Calculated properties

At the r²SCAN level, trizinc dinitride (Fmmm, orthorhombic) (-1.2% axial strain in the [001] direction) shows a lattice parameter a of 4.378 Å, a unit-cell parameter b of 4.391 Å, a lattice constant c of 12.07 Å, a theoretical density of 6.416 g/cm^3, an average distance from each atom to its closest neighbor of 1.942 Å and a minimum first-shell distance around Zn of 1.828 Å. As measured, unstrained Zn3N2 (cubic, Ia-3) has a density of 6.4 g/cm³ (calculated from crystal structure).
At the vdW-DF2 level, fcc elemental lead shows a lattice parameter a of 5.238 Å. As measured, it has a = 4.93 Å (fcc, 298 K).
According to r²SCAN+rVV10, CaMnCl6 (C2, monoclinic) has a lattice parameter a of 6.464 Å, a unit-cell parameter b of 11.24 Å, a lattice constant c of 6.065 Å, a theoretical density of 2.487 g/cm^3, an average distance from each atom to its closest neighbor of 2.333 Å and a lattice angle β of the conventional cell of 111.2 °.
At the r²SCAN level, Co substituting for Ru in RuRh2Pd (P4/mmm) (1 in 8) shows a lattice parameter a of 2.692 Å, a lattice constant c of 7.673 Å, an average distance from the dopant site to its 12 nearest neighbors of 2.642 Å and a relative change in mean atomic volume of -0.395 %.
At the PBEsol level, K2Li2SeTe (P4mm, tetragonal) shows a lattice parameter a of 4.615 Å, a lattice constant c of 7.445 Å, a theoretical density of 3.128 g/cm^3 and an average distance from each atom to its closest neighbor of 2.922 Å.
At the HSE06 level, Ba3Ho2P4S16 (Pbcn, orthorhombic) shows a lattice parameter a of 19.318 Å, a unit-cell parameter b of 10.377 Å and a lattice constant c of 12.704 Å. As measured, it has a = 19.088, b = 10.248, c = 12.565 Å (293 K, diffraction, on the paper's own axes).
At the r²SCAN level, the B_C defect (site 5 of 6) in Ta3MoSi2C6 (P3m1, trigonal) (on 1 of 24 sublattice sites) shows a lattice parameter a of 3.233 Å, a lattice constant c of 16.77 Å, an average distance from the dopant site to its 4 nearest neighbors of 2.113 Å and a relative change in mean atomic volume of 0.366 %.
At the r²SCAN level, FeSb2O6 (P-31m, trigonal) (67% unlike-species pairs, P-31m ordering) shows a lattice parameter a of 5.203 Å, a lattice constant c of 4.498 Å, a theoretical density of 6.227 g/cm^3 and an average distance from each atom to its closest neighbor of 2.019 Å.